NaTl-type InLi by rVV10 (remark: from a calculation that gave no moduli) => c11 29.6 GPa, c12 32.0 GPa, c13 32.0 GPa, c33 29.6 GPa, c44 19.4 GPa, c66 19.4 GPa; vs measured: C11 55.89 GPa (single crystal, 293 K, ultrasonic), C12 41.69 GPa (single crystal, 293 K, ultrasonic), C44 26.66 GPa (single crystal, 293 K, ultrasonic)
Zr2PdAl2 (P4/mbm) by PBEsol (remark: doubtful: the cell is unstable against strain in DFT) => c11 14.10 GPa, c12 288.8 GPa, c13 89.95 GPa, c33 186.0 GPa, c44 97.45 GPa
rock-salt CrN (Fm-3m) by revPBE (remark: in the listed cell's axes, as a mean over any domains of the calculated Pmmn structure) => c11 508 GPa, c12 102 GPa, c13 102 GPa, c33 508 GPa, c44 125 GPa, c66 125 GPa; vs measured: CrN (Fm-3m): C11 540 GPa (film, X-ray diffraction strain analysis of a polycrystalline coating)